Simulation summary

- CuGaAl4Se8 in P-42m: r2SCAN field gradient Vzz (Cu) -1.78 ×10²¹ V/m², field gradient's asymmetry (Cu) 0.00, quadrupole coupling size (Cu) 9.49 MHz, highest NQR line (Cu) 4.75 MHz, field gradient Vzz (Ga) -0.60 ×10²¹ V/m², field gradient's asymmetry (Ga) 0.00
- Li4NCl in R-3m: r2SCAN shear modulus 33.0 GPa, Young's modulus 78.8 GPa, Poisson ratio 0.19, density 1.71 g/cm³, hydrostatic bulk modulus 42.3 GPa, universal anisotropy index 0.14
- Li2MgSi in P-43m, interstitial Si: r2SCAN with HSE06 band edges (remark: further charges may be stable) transition level above valence band (+1/0) 0.13 eV, transition level below conduction band (+1/0) 0.37 eV
- Mg2SiO4(100) (olivine structure) covered by Ta(110): r2SCAN+rVV10 with HSE06 band edges electron barrier 2.55 eV
- Sc5Pb3 in P63/mcm: rev-vdW-DF2 volume 24.0 Å³ per atom [experimental value: volume 23.90 Å³/atom (diffraction)]
- RbIrHCl6 in Pm: r2SCAN+rVV10 shifted to the HSE06 gap refractive index at long wavelengths 2.04, electronic permittivity 4.15, refractive index at 589 nm 1.90, birefringence at long wavelengths 0.335, birefringence at 589 nm 0.413, onset of direct absorption at 1 per μm 1.79 eV
- RbNa2AgF8 in P-1: r2SCAN theoretical band gap 0.82 eV
- C14H14FeO7 in P21: r2SCAN+rVV10 energy above hull 257 meV/atom, cohesive energy 4.98 eV/atom, density 1.69 g/cm³